Computed values

formula	symmetry	system	experimental value	method	result
ordered Na1.75Li0.25S	P-43m, no. 215	-	-	PBEsol	mean electronic relative permittivity 3.590; mean linear thermal expansion coefficient at 300 K 26.90 10⁻⁶/K; heat capacity at constant pressure at 300 K 72.39 J/(mol K); entropy at 298.15 K 92.79 J/(mol K); long-wavelength refractive index (mean over directions) 1.895; birefringence (extraordinary less ordinary index) 0.000
BN	F-43m	at 10 GPa	BN (cubic, F-43m) at ambient pressure: linear thermal expansion coefficient 3.5 10⁻⁶/K, heat capacity 15.6 J/(mol K); BN (hexagonal, P63/mmc) at ambient pressure: standard entropy 14.8 J/(mol K) (298 K)	PET-OMAD-S (machine-learned potential)	mean linear thermal expansion coefficient at 300 K 1.575 10⁻⁶/K; mean Grüneisen parameter at 300 K 0.804; heat capacity at constant pressure at 300 K 16.340 J/(mol K); entropy at 298.15 K 6.930 J/(mol K)
Rb5Mn6F17	Immm	-	-	a learned potential, quasi-harmonic to first order, at constant pressure, on a structure that the potential relaxed and DFT didn't	heat capacity at constant pressure at 300 K by a learned potential 644 J/(mol K)
zinc telluride (ZnTe)	-	-	linear thermal expansion coefficient 8 10⁻⁶/K (300 K), Grüneisen parameter 0.07 (zincblende, low-temperature limit, from thermal expansion), heat capacity 49.7 J/(mol K) (298 K, experimental value from handbooks), standard entropy 79.496 J/(mol K)	PBEsol	mean linear thermal expansion coefficient at 300 K 7.832 10⁻⁶/K; mean Grüneisen parameter at 300 K 0.833; heat capacity at constant pressure at 300 K 48.36 J/(mol K); entropy at 298.15 K 81.98 J/(mol K)